DFT results

compound & symmetry & system & experimental value & method & calculated band-gap energy [eV] \\
\hline
HfTi3C2N2(11-20) slab & No. 160 & 7.7 Å slab & - & DFT (PBEsol) & 0.0 \\
YBO2Se & No. 36 & ε = +2.4% along [010], all other strain components zero & unstrained YBO2Se (Cmc21): band gap = 3.45 eV (optical) & B1WC & 3.5 \\
KSr2AtO6 & No. 148 & - & - & HSE06 hybrid DFT & 3.1 \\
bismuth(III) oxide & No. 114 & - & band gap = 2.58 eV (β, indirect) & GW (G₀W₀@r²SCAN) & 2.9 \\
CuBeAlSi2S7 & No. 144 & - & - & HSE06 hybrid DFT & 2.7 \\
SrCa3O4 & C2/m & - & - & HSE06 hybrid DFT & 5.1 \\
Cu5S4Te & I-4 & - & - & DFT (PBEsol) & 0.0 \\
In4P3As & No. 160 & - & - & HSE06 hybrid DFT & 1.0 \\